Simulation summary

Calculations on Cs2ScPuBr6 in Fm-3m with r2SCAN+rVV10 yield an E above hull of 61 meV/atom, a cohesive energy (E_coh) of 3.71 eV/atom, an electronic density of states at the Fermi level N(EF) of 0.40 per eV per atom, a band value of the electronic specific heat coefficient of 9.5 mJ/(mol K²), a crystal density of 4.84 g/cc and a formation enthalpy with spin-orbit coupling of -1.855 eV/atom.
Calculations on beta-Sn in No. 141 with r²SCAN yield a Cv(50 K) of 15.6 J/(mol K), a Cv(100 K) of 21.8 J/(mol K), a Cv(200 K) of 24.1 J/(mol K), a Cv(298 K) of 24.6 J/(mol K), a Cv(600 K) of 24.8 J/(mol K) and a Cv(1000 K) of 24.9 J/(mol K). In experiments on it, the heat capacity is 26.9 J/(mol K) (β, 300 K).
With r²SCAN, we obtain for BaSrAlTaO₆ in No. 216 an αV/3 (300 K) of 7.729 10⁻⁶/K, a Grüneisen parameter at 300 K of 1.622, a Cp (300 K) of 196.8 J/(mol K) and a standard entropy at 298.15 K of 200.3 J/(mol K).
With r²SCAN, we obtain for Ba₃PdAg₃ in No. 12 an E above hull of 25 meV/atom, a cohesive energy (E_coh) of 3.03 eV/atom, an electronic density of states at the Fermi level N(EF) of 0.60 per eV per atom, a band value of the electronic specific heat coefficient of 9.87 mJ/(mol K²) and a crystal density of 6.13 g/cc.
With r²SCAN, we obtain for LaY₂In₂ in No. 127 an E above hull of 90 meV/atom, a cohesive energy (E_coh) of 3.89 eV/atom, an electronic density of states at the Fermi level N(EF) of 0.86 per eV per atom, a band value of the electronic specific heat coefficient of 10.20 mJ/(mol K²) and a crystal density of 6.07 g/cc.
Calculations on ordered Mg₀.₆₂₅Zn₀.₃₇₅O in No. 123 with r2SCAN, quasi-harmonic to first order, at constant pressure, with the electrons' part, if any yield a heat capacity at constant pressure at 300 K (r2SCAN) of 40.0 J/(mol K).
With r²SCAN, we obtain for Cs5Np2F12 in C2/m a cohesive energy (E_coh) of 4.70 eV/atom, an electronic density of states at the Fermi level N(EF) of 0.46 per eV per atom, a band value of the electronic specific heat coefficient of 20.7 mJ/(mol K²), a crystal density of 5.44 g/cc and a formation enthalpy with spin-orbit coupling of -3.490 eV/atom.
Calculations on URu3B2 in P6/mmm with r²SCAN yield an E above hull of 0.0 meV/atom, a cohesive energy (E_coh) of 6.65 eV/atom, an electronic density of states at the Fermi level N(EF) of 0.54 per eV per atom, a band value of the electronic specific heat coefficient of 7.68 mJ/(mol K²), a crystal density of 12.09 g/cc and a formation enthalpy with spin-orbit coupling of -0.549 eV/atom.
With PET-OMat, harmonic, on a structure that the potential relaxed and DFT didn't, we obtain for Gd2MgO4 in P-3m1 an upper-to-lower edge frequency ratio of the lowest phonon band gap (machine-learning potential, 1 if no gap) of 1, a MLIP zero-point energy E_ZPE of 55.1 meV/atom and a harmonic lattice entropy at 298 K from ML force field phonons of 164.5 J/(mol K).
Calculations on CsCl-type UBi with r2SCAN+rVV10 yield a cohesive energy (E_coh) of 4.53 eV/atom, an electronic density of states at the Fermi level N(EF) of 0.40 per eV per atom, a band value of the electronic specific heat coefficient of 1.86 mJ/(mol K²), a crystal density of 13.25 g/cc and a formation enthalpy with spin-orbit coupling of -0.247 eV/atom. Measurements on UBi (Fm-3m) find a formation enthalpy of -117.2 kJ/mol (298.15 K, National Bureau of Standards selected thermochemical value). Measurements on UBi (sodium chloride structure, Fm-3m) find a density of 11.52 g/cm³.
With PET-MAD, harmonic, on a structure that the potential relaxed and DFT didn't, we obtain for Al2Ge3N4 in P21 an upper-to-lower edge frequency ratio of the lowest phonon band gap (machine-learning potential, 1 if no gap) of 1.04, a MLIP zero-point energy E_ZPE of 80.4 meV/atom and a harmonic lattice entropy at 298 K from ML force field phonons of 144.0 J/(mol K).
Calculations on Mn₂₃C₆ in No. 225 with r²SCAN yield a S_vib(50 K) of 23 J/(mol K), a S_vib(100 K) of 139 J/(mol K), a S_vib(200 K) of 423 J/(mol K), a S_vib(298 K) of 652 J/(mol K), a S_vib(600 K) of 1116 J/(mol K) and a S_vib(1000 K) of 1476 J/(mol K).
With PBEsol+DMFT, we obtain for MgTi₂O₄ in No. 227 (under uniaxial strain of +1.2% in the [111] direction) an electronic specific heat coefficient of 20.748 mJ/(mol K²).
With PBEsol+DMFT, we obtain for Sr2Ru4CuSb3 in P-4m2 an electronic specific heat coefficient of 23.39 mJ/(mol K²).
With r²SCAN, we obtain for Fe₁₃Ge₃ in No. 221 a Cv(50 K) of 74 J/(mol K), a Cv(100 K) of 211 J/(mol K), a Cv(200 K) of 333 J/(mol K), a Cv(298 K) of 366 J/(mol K), a Cv(600 K) of 390 J/(mol K) and a Cv(1000 K) of 397 J/(mol K).
Calculations on Pt6SnSb in P4/mmm with r²SCAN yield an E above hull of 81 meV/atom, a cohesive energy (E_coh) of 5.23 eV/atom, an electronic density of states at the Fermi level N(EF) of 0.38 per eV per atom, a band value of the electronic specific heat coefficient of 7.20 mJ/(mol K²), a crystal density of 17.77 g/cc and a formation enthalpy with spin-orbit coupling of -0.210 eV/atom.
With r²SCAN, we obtain for RhSbSe in No. 31 an E above hull of 13 meV/atom, a cohesive energy (E_coh) of 4.13 eV/atom, an electronic density of states at the Fermi level N(EF) of 0.06 per eV per atom, a band value of the electronic specific heat coefficient of 0.45 mJ/(mol K²), a crystal density of 8.09 g/cc and a formation enthalpy with spin-orbit coupling of -0.620 eV/atom. When RhSbSe (pyrite type, P213) is measured, the density is 8.56 g/cm³ (298 K, ordered, X-ray density).
With r2SCAN+rVV10, we obtain for ZnTe in F-43m a S_vib(50 K) of 13.2 J/(mol K), a S_vib(100 K) of 33.2 J/(mol K), a S_vib(200 K) of 62.4 J/(mol K), a S_vib(298 K) of 81.2 J/(mol K), a S_vib(600 K) of 115.4 J/(mol K) and a S_vib(1000 K) of 140.6 J/(mol K). Experiment gives ZnTe (F-43m) a standard entropy of 77.8 J/(mol K) (zincblende, 298 K).
Calculations on Hf₆CrSn₂ in No. 189 with PBEsol+DMFT yield an electronic specific heat coefficient of 21.951 mJ/(mol K²).
Calculations on Ca2Ti3O8 in C2/m (element: Ti) with r2SCAN, harmonic yield an upper-to-lower edge frequency ratio of the lowest phonon band gap (r2SCAN, 1 if no gap) of 1, a r2SCAN ZPE of 69.1 meV/atom, a DFT (r2SCAN) vibrational entropy at T = 298 K of 230 J/(mol K), an average vibrational frequency of Ti (r2SCAN) of 292 cm-1 and a mean force constant of Ti (r2SCAN) of 339 N/m.
Calculations on FeCo₂ in No. 65 with r²SCAN yield an E above hull of 44 meV/atom, a cohesive energy (E_coh) of 4.81 eV/atom, an electronic density of states at the Fermi level N(EF) of 0.68 per eV per atom, a band value of the electronic specific heat coefficient of 4.80 mJ/(mol K²) and a crystal density of 8.54 g/cc.
With r²SCAN, we obtain for LiCeZrS₄ in No. 74 an E above hull of 70 meV/atom, a cohesive energy (E_coh) of 5.24 eV/atom, an electronic density of states at the Fermi level N(EF) of 0.31 per eV per atom, a band value of the electronic specific heat coefficient of 5.04 mJ/(mol K²) and a crystal density of 3.49 g/cc.
With PBEsol+DMFT, we obtain for Zr₂VIn in No. 123 an electronic specific heat coefficient of 21.236 mJ/(mol K²).
With PBEsol+DMFT, we obtain for Co₃RuNi₄Si₄ in No. 6 an electronic specific heat coefficient of 39.14 mJ/(mol K²).